Simulation summary

- orthorhombic AsCu3 [No. 59]: DFT-r2SCAN density of states at the Fermi level 0.19 per eV per atom
- monoclinic O8PtS2 [No. 12]: r²SCAN+rVV10 vibrational free energy F_vib at T = 50 K 96 meV atom⁻¹, vibrational free energy F_vib at T = 100 K 95 meV atom⁻¹, vibrational free energy F_vib at T = 200 K 86 meV atom⁻¹, vibrational free energy F_vib at T = 298 K 72 meV atom⁻¹, vibrational free energy F_vib at T = 1000 K -151 meV atom⁻¹
- monoclinic Ag3AmF7 [No. 8]: DFT-r2SCAN Ag 4d electron count per atom (filled states) 9.9, occupied Ag 4d band centre relative to the VBM -0.94 eV, Am 6d electron count per atom (filled states) 1.1, occupied Am 6d band centre relative to the VBM -4.93 eV, Am 5f electron count per atom (filled states) 5.7, occupied Am 5f band centre relative to the VBM -1.68 eV
- AgI2 [P-1]: r²SCAN+rVV10 me* (31° from [111]) 0.13 m₀, me* (25° from [1−10]) 5.8 m₀, me* (8° from [10−1]) 8.2 m₀
- PbPaF7 [P21/m]: DFT-r2SCAN hull distance 0.0 meV atom⁻¹, cohesive energy 5.28 eV atom⁻¹, crystal density 7.01 g/cc, DFT+SOC formation energy -3.540 eV atom⁻¹
- Pt (100) deposited on YCuO2 (11-22): r²SCAN+rVV10 with HSE06 band edges (remark: this method failed a lab check: a barrier's change between two metals on one substrate) n-SBH 2.88 eV, p-SBH 1.05 eV
- monoclinic Pt8Sr3Zn [No. 8], neutral platinum vacancy defect (VPt) (site 2 of 4), 36-atom cell: DFT-HSE06 average DOS within approximately ±0.4 eV of the Fermi level 0.378 states/eV per atom
- monoclinic Nb2O9Sr4 [No. 14]: DFT-HSE06 electronic dielectric constant 3.85, frequency of the lowest Γ-point optical mode 47 cm-1, highest zone-centre phonon wavenumber with the longitudinal-optical (LO) correction 815 cm-1
- Ca2Pt4AgSb3 [P-4m2]: DFT-r2SCAN enthalpy of formation -0.7 eV atom⁻¹
- rhombohedral Sb2Se2Te [No. 160], antisite selenium on the antimony sublattice (SeSb), site 3a at 0 0 0, in the growth that favours it most: r²SCAN+rVV10 with HSE06 band edges E_form at the VBM (q = +1) 1.04 eV, E_form at the VBM (q = 0) 1.15 eV, E_form at the VBM (q = -1) 1.42 eV
- rhombohedral AsGa3InP3 [No. 160]: DFT-r2SCAN unit cell dimension a 3.962 Å, c-axis length 39.14 Å, crystal density 4.604 g/cc, mean distance to the closest neighbouring atom 2.405 Å
- cubic Kr [No. 225]: rVV10 theoretical minimum direct band gap 6.753 eV [experiment: Kr (solid, Fm-3m): band gap = 11.61 eV]
- monoclinic Cl4CsCuTl [No. 11]: r²SCAN+U+rVV10 mean Cu spin magnetic moment including the spin polarization it induces 1 Bohr magnetons
- Sr2GeSe2S2 [P21/m]: r²SCAN+rVV10 first-neighbor distance r(Ge–S) 2.21 Å, first-neighbor distance r(Ge–Se) 2.33 Å, first-neighbor distance r(Sr–S) 3.04 Å
- trigonal Cu2HfS3 [No. 159]: DFT-r2SCAN theoretical minimum direct energy gap 1.42 eV
- BaIrGa2 [P63/mmc], (10-10) surface, 7.4 Å film: DFT-PBEsol γ_surf 1.0 J/m^2
- MgS/CdS interface on a (001) Cd0.5Mg0.5S substrate: HSE06 + SOC Ec(CdS) - Ec(MgS) -1.46 eV, Ev(MgS) - Ev(CdS) -0.866 eV, theoretical energy gap of MgS 4.41 eV, theoretical energy gap of CdS 2.08 eV
- orthorhombic HfNiS5Sr2 [No. 36]: DFT-r2SCAN mean Bader charge on strontium atoms 1.55 e, mean Bader charge on nickel atoms 0.74 e, mean Bader charge on hafnium atoms 2.25 e, mean Bader charge on sulfur atoms -1.22 e
- (Li,Lu)Ox-inserted amorphous SiO2/HfO2 (inserted cations: 50% Li, 50% Lu): DFT-r2SCAN (remark: a learned potential made the glass) change in threshold voltage -0.632 V, extra thickness 1.68 Å, energy difference ΔE per cation relative to the parent oxide crystal -0.255 eV
- monoclinic C7H8S [No. 4], +1.2% biaxial strain in the (010) plane: r²SCAN+D3(BJ) average volume per atom 10 Å³ per atom
- L10 MnPd [P4/mmm]: DFT-r2SCAN lightness (L*) 85, CIE a* -5, colour coordinate b* -1, CIELAB chroma C* 5
- monoclinic Ge2MgO8Sr3 [No. 15]: DFT-r2SCAN (remark: without LO-TO splitting) top zone-centre optical mode 857 cm-1
- Hf2MoN3 [Immm]: HSE03+SOC average volume per atom 11 Å³ per atom
- orthorhombic AlAuPr [No. 62]: DFT-r2SCAN bulk resistivity at room temperature 87 micro-ohm cm
- ScRu6P4 [P-6m2]: DFT-r2SCAN average phonon frequency of the Sc atoms 165 cm-1, average phonon frequency of the Ru atoms 192 cm-1, average phonon frequency of the P atoms 330 cm-1
- gamma-Ge4O9Pb, neutral germanium vacancy defect (VGe) (site 1 of 3), 28-atom cell, from the pure elements: DFT (LDA) (remark: doubtful: it includes the strain energy of another functional's geometry) ΔEf 11.6 eV
- GaSb: r²SCAN+rVV10 ΔE for the lowest-energy site swap of two unlike atoms 1.40 eV
- cubic NNi4 [No. 221], +1.2% biaxial strain in the (001) plane: DFT-r2SCAN (remark: doubtful: the cells may be in different spin or electronic states, so their differences needn't come from the stated change) average DOS within approximately ±0.2 eV of the Fermi level 1.388 states/eV per atom, near-EF spin polarization -67.74 %, max. atomic spin moment ms 0.797 Bohr magnetons, energy relative to the unstrained structure 3.855 meV atom⁻¹, half-trace of the in-plane stress tensor (compression negative) 4.869 GPa
- cubic Cu3La3Sb4 [No. 220], (211) surface plane, another cut: DFT-r2SCAN (remark: may be polar) γ_surf 1.1 J/m^2
- tetragonal K3O4V [No. 121]: r²SCAN+rVV10 average volume per atom 18 Å³ per atom [experiment: volume = 17.82 Å³/atom (diffraction)]
- Ba2GeSe5 [P21/c]: r²SCAN+rVV10 theoretical electronic band gap 1.5 eV
- orthorhombic Cl2Cr [No. 58]: PBE+U Cr spin magnetic moment ms 3.45 Bohr magnetons [experiment: ordered moment = 3.68 μB (for Cr, 4.2 K)]